Calculated properties

## Mg3TaIr4 (No. 123)
DFT (r2SCAN) results
partial DOS of Ta 5d states at E_F per eV and Ta atom: 0.28
partial DOS of Ir 5d states at E_F per eV and Ir atom: 0.20

## CsIn2PuCl6 (C2)
r²SCAN+U results
principal component of the electric field gradient at the cesium site: -8.30 ×10²¹ V/m²
EFG asymmetry parameter η at the Cs site: 0.01
Cs NQCC (absolute value): 0.689 MHz
highest ν_NQR(Cs): 0.148 MHz
principal component of the electric field gradient at the indium site: -7.32 ×10²¹ V/m²
EFG asymmetry parameter η at the In site: 0.10

## BiGaO3 (No. 54), holes
r²SCAN + spin-orbit coupling results
maximum PF/τ at room temperature: 13 ×10¹⁰ W/(m K² s)
maximum PF/τ at 600 K: 29 ×10¹⁰ W/(m K² s)
maximum PF/τ at 900 K: 38 ×10¹⁰ W/(m K² s)

## MgZr3Pd12 (No. 123)
DFT (r2SCAN) results
plasma frequency ω_p: 3.46 eV
rms Fermi velocity ⟨v_F²⟩^(1/2): 5.44 ×10⁵ m/s
product of resistivity and mean free path: 24.8 ×10⁻¹⁶ Ω m²
smallest intraband plasma frequency: 2.64 eV
Drude plasma energy (maximum over directions): 3.81 eV
resistivity–mean free path product along the best axis: 20.2 ×10⁻¹⁶ Ω m²

## Ag2CuTeSe4 (No. 82)
r²SCAN+rVV10 results
C11: 65.3 GPa
C12: 56.3 GPa
C44: 4.5 GPa

## Mg2Ga2Se3S2 (No. 164)
r²SCAN and r²SCAN+rVV10 results
high-frequency relative permittivity: 5.84
ε_ion: 4.35
refraction index: 2.42
double refraction: 0.083
sub-gap reflectivity R: 0.172
electronic dipole polarizability: 29.2 Å³ per formula unit

## MgCN2 (R-3m), temperature: 300
derived from AMSET without the carriers' screening of phonons (r²SCAN's bands fitted to HSE06's, with spin-orbit coupling), and from the phonons' Boltzmann equation (r²SCAN) results
peak p-type ZT at 900 K with the lattice thermal conductivity scaled from 300 K: 0.082

## Ni3AlSi (No. 12)
DFT (r2SCAN) results
3d-projected electron count per Ni site in the occupied bands: 8.9
mean energy of the filled nickel 3d states measured from the Fermi level: -2.45 eV
3p-projected electron count per Al site in the occupied bands: 2.4
mean energy of the filled aluminum 3p states measured from the Fermi level: -4.70 eV
3p-projected electron count per Si site in the occupied bands: 3.0
mean energy of the filled silicon 3p states measured from the Fermi level: -5.33 eV

## Hf2VSi2 (No. 127)
DFT (r2SCAN) results
plasma frequency ω_p: 1.89 eV
rms Fermi velocity ⟨v_F²⟩^(1/2): 2.29 ×10⁵ m/s
product of resistivity and mean free path: 35.6 ×10⁻¹⁶ Ω m²
smallest intraband plasma frequency: 1.84 eV
Drude plasma energy (maximum over directions): 1.91 eV
resistivity–mean free path product along the best axis: 34.2 ×10⁻¹⁶ Ω m²

## SrMgPO4F (No. 15)
DFT (r2SCAN) results
static dielectric constant: 10.3

## PbBi3Fe3TiO12 (No. 1), neutral oxygen-site vacancy (site 6 of 12), calculated in a cell of 40 atoms
vdW-DF-cx results
remark: not the ground state
total magnetization of the cell: 28 Bohr magnetons
maximum site-projected spin moment: 3.909 Bohr magnetons

## GeSi2 (No. 74), under uniaxial strain of +0.5% in the [010] direction
r²SCAN0 results
computed VBM–CBM gap: 1.78 eV

## 2H-CuInO2
DFT (r2SCAN) results
remark: without LO-TO splitting
maximum zone-center phonon frequency (no LO-TO splitting): 723 cm-1
observed: CuInO2 (3-layer polytype, R-3m): highest zone-centre phonon = 678 cm⁻¹ (powder, Raman)

## Pt3CrO8 (No. 186)
DFT (r2SCAN) results
cell volume per atom: 11.5 Å³/atom

## alpha-FeP4, silicon atom occupying a phosphorus lattice site, Wyckoff position 4e at (0.49, 0.22, 0.97)
r²SCAN with HSE06 band edges results
emission linewidth at room temperature for electron capture by the 0 charge state: 0.37 eV

## HfP2O6F2 (P-3m1)
GW (G₀W₀@r²SCAN) results
computed VBM–CBM gap: 8.43 eV

## IrPS (P213), at 300 K
DFT (r2SCAN) results
third- to second-order force ratio F_3/F_2 in percent at classical thermal displacements: 9
four-phonon percentage of the total scattering rate of heat-carrying phonons: 2
off-diagonal contribution to lattice thermal conductivity in percent: 0.00

## ZrAgGa2 (No. 123)
SevenNet-l3i5 (machine-learned potential) results
arithmetic mean of the Voigt and Reuss shear moduli: 23.44 GPa
modulus of elasticity (Hill average): 64.88 GPa
elastic modulus C11: 110.2 GPa
elastic modulus C12: 76.73 GPa
elastic modulus C13: 85.13 GPa
elastic modulus C33: 131.9 GPa

## Co9Ge4B2 (No. 121)
DFT (r2SCAN) results
cell volume per atom: 10.7 Å³/atom

## K3Ca2PuO6 (No. 12)
r²SCAN+U results
energy above hull (E_hull): 0.0 meV/atom
mass density: 4.65 g/cm³

## C38H22 (No. 14)
DFT-LDA results
orientationally averaged effective hole mass (harmonic average): 2.935 m0

## LiAsSeS (No. 6)
r²SCAN + spin-orbit coupling results
spin splitting of the valence band: 82 meV
energy separation of the spin-split conduction bands: 120 meV

## Ho3CuSiSe7 (No. 173)
DFT (r2SCAN) results
remark: 4f levels left out
computed VBM–CBM gap: 1.98 eV

## V5Al2H2 (No. 12)
DFT (r2SCAN) results
3d-projected electron count per V site in the occupied bands: 4.0
mean energy of the filled vanadium 3d states measured from the Fermi level: -1.55 eV
3p-projected electron count per Al site in the occupied bands: 2.5
mean energy of the filled aluminum 3p states measured from the Fermi level: -2.84 eV
1s-projected electron count per H site in the occupied bands: 1.2
mean energy of the filled hydrogen 1s states measured from the Fermi level: -7.13 eV

## In6AsSb5 (No. 5), neutral antimony-site vacancy (site 5 of 5), calculated in a cell of 36 atoms
rev-vdW-DF2 results
computed occupied-unoccupied gap: 0.000 eV

## ZrSnSSe3 (No. 156), at 1.5 gigapascals
HSE06+D3 results
remark: without LO-TO splitting
maximum zone-center phonon frequency (no LO-TO splitting): 323 cm-1

## LiMnHfSe4 (No. 74)
Boltzmann equation in r²SCAN results
remark: without scattering by spins
maximum-to-minimum directional phonon thermal conductivity ratio at room temperature from the r²SCAN functional: 2.08
smallest principal value of the lattice thermal conductivity tensor at room temperature calculated with the r²SCAN functional: 1.04 W/(m·K)
orientation-averaged phonon thermal conductivity at room temperature from r²SCAN Boltzmann transport calculations: 1.56 W/(m·K)

## Hf2ZrGeO8 (I-42m)
DFT (r2SCAN) results
5d-projected electron count per Hf site in the occupied bands: 1.7
centre of gravity of the occupied Hf 5d states with respect to the top of the valence band: -3.24 eV
4d-projected electron count per Zr site in the occupied bands: 1.7
centre of gravity of the occupied Zr 4d states with respect to the top of the valence band: -3.40 eV
4s-projected electron count per Ge site in the occupied bands: 0.6
centre of gravity of the occupied Ge 4s states with respect to the top of the valence band: -7.09 eV

## Cu2WSe4 (P-42m)
r²SCAN+rVV10 results
shortest W–Se distance: 2.36 Å
shortest Cu–Se distance: 2.41 Å

## Pd8GaAl2 (No. 71)
DFT (r2SCAN) results
optical dielectric constant (real part, 633 nm): -7.2
ε_2 at 633 nm: 20

## CuSO3 (No. 12), selenium atom occupying an oxygen lattice site (2-fold site), 1 out of 18
r²SCAN+D4 results
remark: doubtful: it includes the strain energy of another functional's geometry
substitution energy: 2.60 eV

## P-6m2 MoP(0001) on I-42d CuGaTe2(110)
r²SCAN+rVV10 results
shortest film–substrate distance: 2.56 Å
interface dipole: -0.639 eV